DFT results

Formula & Symmetry & Case & Method & Remark & Net magnetic moment [μB/atom] & measured \\
\hline
Y$_{6}$FeBi$_{2}$ & P$\bar{6}$2m, hexagonal & - & HSE12 & - & 0.09 & - \\
CrTiSi$_{3}$C$_{5}$ & P3m1, trigonal & (0001)-plane biaxial strain: +0.5% & r2SCANh & - & 0.20 & - \\
Pb$_{5}$Bi$_{2}$Te$_{8}$ & P$\bar{3}$m1, trigonal & - & r2SCAN+rVV10 & - & 0.00 & - \\
NiCoSe$_{4}$ & P2/m, monoclinic & - & r2SCAN+rVV10 & - & 0.00 & - \\
KVTeO$_{6}$ & Ima2, orthorhombic & - & r2SCAN+U & - & 0.00 & - \\
Ca$_{3}$MgNi & C2/m, monoclinic & - & DFT-r2SCAN & - & 0.00 & - \\
NaNi4(CO3)3(OH)3·3H2O & P63 & - & r2SCAN+U+rVV10 & - & 0.00 & - \\
NiRu2Pt & Pmma & - & DFT-r2SCAN & - & 0.00 & - \\
Co2MnGe & Fm-3m & - & DFT-r2SCAN & - & 1.25 & saturation moment per atom 1.278 μB (saturation magnetisation) \\
La$_{3}$SiO$_{2}$N$_{3}$ & Fmm2, orthorhombic & - & DFT-r2SCAN & - & 0.00 & - \\
VSn$_{3}$Se$_{8}$ & P2/m, monoclinic & - & v2-sregTM & - & 0.08 & - \\
Zr$_{4}$Cr$_{2}$Ge$_{5}$ & Ibam, orthorhombic & - & DFT-r2SCAN & - & 0.00 & - \\
Ca5Ga2As & I4/mcm & - & DFT-r2SCAN & - & 0.10 & - \\
Au$_{7}$AgCoSn$_{3}$ & Imm2, orthorhombic & - & optPBE-vdW & doubtful & 0.09 & - \\
Sr2MgRhO6 & I4/m & (100) surface, 11.0 Å film & DFT-PBEsol & not the ground state; doubtful & 0.09 & - \\
La$_{9}$GaSe$_{11}$ & C2, monoclinic & - & r2SCAN+rVV10 & - & 0.00 & - \\